Computed values

When Ca3Cu8Ag (space group R3m) is calculated with r2SCAN meta-GGA, the volume is 16 Å³ per atom.

When Y3PdTe2 (space group C2/m) is calculated with r2SCAN+rVV10, the volume is 28 Å³ per atom.

We ran r2SCAN meta-GGA on MgRh2O6 (space group P-31m) and found that its volume is 11 Å³ per atom.

When CaLaIn6 (space group P4/mmm) is calculated with r2SCAN meta-GGA, the volume is 26 Å³ per atom.

When InCdF3 (space group Pm-3m) is calculated with PET-MAD-S 1.6 (machine-learned potential), the volume is 17 Å³ per atom.

When RhSbSe (space group P213) is calculated with r2SCAN meta-GGA, the volume is 20 Å³ per atom.

When PdCuAg2 (space group Pmma) is calculated with r2SCAN meta-GGA, the volume is 15 Å³ per atom.

We ran r2SCAN+rVV10 on Ni3Se5O (space group R3) and found that its volume is 17 Å³ per atom.

We ran r2SCAN meta-GGA on LiTiTa2N4 (space group Pnnm) (without spin polarization) and found that its volume is 10 Å³ per atom.

We ran DFT (PBEsol) on Ca2RuIrGaSi (space group Pmm2) and found that its volume is 20 Å³ per atom.

We ran r2SCAN+rVV10 on KLiNb2O4 (space group P-3m1) and found that its volume is 11 Å³ per atom.

We ran r2SCAN meta-GGA on Sr2CoRu3Si4 (space group P-4m2) and found that its volume is 18 Å³ per atom.

We ran PET-OMat-S (machine-learned potential) on PdAu2In (space group P4/mmm) and found that its volume is 18 Å³ per atom.

When SrMg7Hg8Zn16Se32 (space group P-42m) is calculated with HSEsol, the volume is 25 Å³ per atom.

We ran r2SCAN meta-GGA on CsAgCl2 (space group R-3m) and found that its volume is 49 Å³ per atom. In experiments on CsAgCl2 (Cmcm), the volume is 29.84 Å³/atom (diffraction).

When Y3Co2Sn7 (space group Cmmm) is calculated with r2SCAN meta-GGA, the volume is 23 Å³ per atom.

We ran MACE-MPA-0+D3(BJ) (machine-learned potential) on AsOF (space group Cc) (at 8 GPa) and found that its volume is 13 Å³ per atom.

We ran r2SCAN meta-GGA on CuGe2Sb3 (space group Imm2) and found that its volume is 28 Å³ per atom.

We ran vdW-DF3-opt2 on SrLaAu2P2 (space group P-3m1) and found that its volume is 23 Å³ per atom.

We ran DFT (PBEsol) on Mg2CdHgZnSe5 (space group Cm) and found that its volume is 26 Å³ per atom.

We ran r2SCAN meta-GGA on ScFe2Si2 (space group Pbcm) and found that its volume is 13 Å³ per atom. Experimentally, it has a volume of 13.44 Å³/atom (diffraction).

We ran r2SCAN meta-GGA on Ni2Co3S8 (space group P6_3mc) and found that its volume is 15 Å³ per atom.

When Ba3GaS4Br (space group Pnma) is calculated with r2SCAN+rVV10, the volume is 28 Å³ per atom. As measured, it has a volume of 27.56 Å³/atom (153 K, diffraction).

We ran r2SCAN meta-GGA on LiTeOF5 (space group P-1) and found that its volume is 14 Å³ per atom.